## rubidium triiodide (RbI3) (space group Fmmm, no. 69)
rev-vdW-DF2 results
volume: 47 Å³/atom

## YScGaN3 (space group P3m1), -2.25% biaxial strain in the (0001) plane
PBEsol results
volume: 11 Å³/atom

## fluorite-type lanthanum dihydride, +3% biaxial strain in the (001) plane, other dimensions held
PBEsol results
density of states within about 0.2 eV of the Fermi level: 0.337 states/eV per atom
mean Fermi velocity: 4.857 10⁵ m/s
Drude plasma energy (mean over directions): 3.767 eV
Drude plasma energy (in the basal plane): 3.717 eV
Drude plasma energy (along c): 3.865 eV
resistivity times mean free path, ρλ (mean over directions): 17.56 10⁻¹⁶ Ω m²
experimental value: LaH2 (Fm-3m): plasma energy 3.88 eV (film, ellipsometry)

## Be5Co (space group P-3m1, no. 164)
r2SCAN results
net magnetic moment: 0.1 μB/atom

## Rb3TaO4 (space group I-42m)
r2SCAN results
electronic permittivity: 2.55
lowest optical vibration at Γ: -37 cm⁻¹
highest vibration at Γ, with the longitudinal shift: 828 cm⁻¹

## Fe2KO5Sb (space group P2/c, no. 13)
r2SCAN+U results
calculated least direct gap: 2.74 eV

## TaTi3Si2Ge2 (space group Pmmm)
PET-OMAD-S (machine-learned potential) results
lowest optical phonon at the zone centre (negative if imaginary): -40.62 cm⁻¹

## In3Te2Se2 (space group P-3m1)
optB86b-vdW results
formation energy: -0.3 eV/atom

## Rb3AuH5 (space group I4/mcm)
r2SCAN results
Bader charge of H: -0.40 e

## Sc2O3 (space group R-3c), (10-11) surface, 8.8 Å film
MACE-MPA-0 (machine-learned potential) results
surface energy: 1.7 J/m2

## N3NbTh (space group Pnma, no. 62)
PBE results
density: 9.21 g/cm³
energy above competing phases: -110 meV/atom
cohesive energy: 7.16 eV/atom

## Na3Li3Sb2 (space group P-6m2)
PBEsol results
remark: doubtful
mean electronic relative permittivity: 8.630
long-wavelength refractive index (mean over directions): 2.938

## 1T-SSeSn
HSE06 results
calculated smallest direct gap: 2.072 eV

## BCTh (space group C2/m, no. 12)
r2SCAN results
bulk modulus: 134 GPa

## Ni3Zn (space group Pm-3m)
PBE results
density: 8.75 g/cm³
energy above competing phases: 14 meV/atom
cohesive energy: 3.96 eV/atom
states at Fermi level: 0.83 per eV per atom

## fluorite-type mercuric fluoride, at 6 GPa
PBEsol results
lowest optical phonon at the zone centre (negative if imaginary): 226.2 cm⁻¹
mean lattice thermal conductivity at 300 K: 4.203 W/(m K)
mean lattice thermal conductivity at 300 K with a single isotope of each element: 4.207 W/(m K)